Calculated properties

MgPt6Ta (space group P4/mmm) by EAM (force field) -> lowest optical phonon at the zone centre (negative if imaginary) 62.70 cm⁻¹
4H hexagonal Ag, (0001) biaxial strain, ε = -1% by DFT-r2SCAN -> lowest optical phonon at the zone centre (negative if imaginary) 47.81 cm⁻¹
CdHg4SSe4 (space group Imm2) by PET-OMAD-S (machine-learned potential) -> lowest optical phonon at the zone centre (negative if imaginary) 15.38 cm⁻¹, mean lattice thermal conductivity at 300 K 0.480 W/(m K), mean lattice thermal conductivity at 300 K with a single isotope of each element 0.481 W/(m K)
ordered In1.5Al0.5S3 (space group Cm), under 4 GPa by HSE06+D3 -> lowest optical phonon at the zone centre (negative if imaginary) -41.42 cm⁻¹
Ca2MoO5 (space group C2), at 3 GPa by DFT-r2SCAN -> lowest optical phonon at the zone centre (negative if imaginary) 162.2 cm⁻¹
CuInLaPd (space group R3m) by DFT-PBEsol -> lowest optical phonon at the zone centre (negative if imaginary) 61.84 cm⁻¹
C2HgN2S2 (space group P2_1/c) by r²SCAN+D3(BJ) -> lowest optical phonon at the zone centre (negative if imaginary) 20.41 cm⁻¹
PtZnZr (space group P-62m), in the unit cell of ZrPtAl by SevenNet-0 (machine-learned potential) -> lowest optical phonon at the zone centre (negative if imaginary) 15.74 cm⁻¹
α-quartz GeO2 (space group P3_121), (0001) biaxial strain, ε = +3% by DFT-PBEsol -> lowest optical phonon at the zone centre (negative if imaginary) 103.8 cm⁻¹, mean electronic relative permittivity 3.123, long-wavelength refractive index (mean over directions) 1.767, birefringence (extraordinary less ordinary index) 0.015; vs expt.: unstrained GeO2 (P42/mnm): electronic permittivity 4.1 (in the basal plane); unstrained GeO2 (crystalline, 4-coordinated Ge, P3121): refractive index 1.708 (at 589 nm, mean over crystal directions if anisotropic); unstrained GeO2 (hexagonal, P3121): size of the birefringence 0.04
Zn2SnSiSbAs3 (space group P1) by DFT-PBEsol -> lowest optical phonon at the zone centre (negative if imaginary) 58.13 cm⁻¹
SbScSe (space group P4/nmm), +3% uniaxial strain parallel to [001] by DFT-HSE06 -> lowest optical phonon at the zone centre (negative if imaginary) 48.20 cm⁻¹
InSn (space group P4/mmm), uniaxially strained by +2% along [100], zero transverse strain by SevenNet-0 (machine-learned potential) -> lowest optical phonon at the zone centre (negative if imaginary) 15.89 cm⁻¹
Br2HK (space group R-3m), -3.6% uniaxial strain parallel to [1-100] by DFT-r2SCAN -> lowest optical phonon at the zone centre (negative if imaginary) 53.32 cm⁻¹
CaLaCuGa (space group F-43m) by HSEsol -> lowest optical phonon at the zone centre (negative if imaginary) 71.38 cm⁻¹
ordered IrAsSe0.75S0.25 (space group R3) by PET-OMAD-S (machine-learned potential) -> lowest optical phonon at the zone centre (negative if imaginary) 106.0 cm⁻¹
ordered InP0.75As0.25 (space group P3m1), +1.6% uniaxial strain parallel to [0001] by DFT-HSE06 -> lowest optical phonon at the zone centre (negative if imaginary) 42.50 cm⁻¹
AgCu (space group P-6m2) by optB88-vdW -> lowest optical phonon at the zone centre (negative if imaginary) 93.58 cm⁻¹
ordered Mg0.2Cd0.6Zn0.2Te (space group R3m) by DFT-r2SCAN -> lowest optical phonon at the zone centre (negative if imaginary) 22.37 cm⁻¹, mean lattice thermal conductivity at 300 K 4.237 W/(m K), lattice thermal conductivity across the c axis at 300 K 4.628 W/(m K), mean lattice thermal conductivity at 300 K with a single isotope of each element 4.323 W/(m K)
L12 Rh3Ti, +3% uniaxial strain parallel to [111] by HSE03 -> lowest optical phonon at the zone centre (negative if imaginary) 139.7 cm⁻¹
ordered TiPtSn0.5Si0.5 (space group P-4m2) by DFT-PBEsol -> lowest optical phonon at the zone centre (negative if imaginary) 103.5 cm⁻¹
La2Pt4ZnAg3 (space group C222), +2% biaxial strain in the (100) plane, other dimensions held by SevenNet-l3i5 (machine-learned potential) -> lowest optical phonon at the zone centre (negative if imaginary) 30.33 cm⁻¹
AgAl2BaGe (space group I4mm) by DFT-PBEsol -> lowest optical phonon at the zone centre (negative if imaginary) 93.14 cm⁻¹, resistivity from phonons at 300 K (in the basal plane) 16.31 μΩ cm, resistivity from phonons at 300 K (along c) 141.5 μΩ cm, electron-phonon coupling constant λ 0.267, electrons' mean free path at 300 K 12.12 nm
Zr3S4Te2 (space group P-3m1), +0.5% biaxial strain in the (0001) plane by r²SCAN+rVV10 -> lowest optical phonon at the zone centre (negative if imaginary) 19.37 cm⁻¹
Co2RhNi3Mg6 (space group Immm), -2% biaxial strain in the (001) plane by DFT-PBEsol -> lowest optical phonon at the zone centre (negative if imaginary) 78.14 cm⁻¹
AsKNaRb (space group P6_3mc) by DFT (LDA) -> lowest optical phonon at the zone centre (negative if imaginary) 47.13 cm⁻¹
BeHg2Se5Zn2 (space group I-4m2) by DFT-PBEsol -> lowest optical phonon at the zone centre (negative if imaginary) 24.28 cm⁻¹
hexagonal β-CCuNS, +1% (10-10) biaxial strain, out-of-plane dimension fixed by DFT-r2SCAN -> lowest optical phonon at the zone centre (negative if imaginary) 32.09 cm⁻¹, mean electronic relative permittivity 4.521, long-wavelength refractive index (mean over directions) 2.126
CaCu2Sn2 (space group C2/m), -1.5% uniaxial strain parallel to [001] by DFT-PBEsol -> lowest optical phonon at the zone centre (negative if imaginary) 95.71 cm⁻¹
Ni2Ga2Sn (space group P-3m1), -1.5% biaxial strain in the (0001) plane by DFT-PBEsol -> lowest optical phonon at the zone centre (negative if imaginary) 106.5 cm⁻¹
ordered CdS0.5Se0.5 (space group R3m) by DFT-r2SCAN -> lowest optical phonon at the zone centre (negative if imaginary) 37.20 cm⁻¹, mean lattice thermal conductivity at 300 K 9.214 W/(m K), lattice thermal conductivity across the c axis at 300 K 8.827 W/(m K), lattice thermal conductivity along the c axis at 300 K 9.986 W/(m K), mean lattice thermal conductivity at 300 K with a single isotope of each element 9.505 W/(m K)
AgLiO4Sr2 (space group P4/mmm) by rVV10 -> lowest optical phonon at the zone centre (negative if imaginary) 98.99 cm⁻¹
Al2Mg2Zn3 (space group C2/m) by DFT-PBEsol -> lowest optical phonon at the zone centre (negative if imaginary) 56.49 cm⁻¹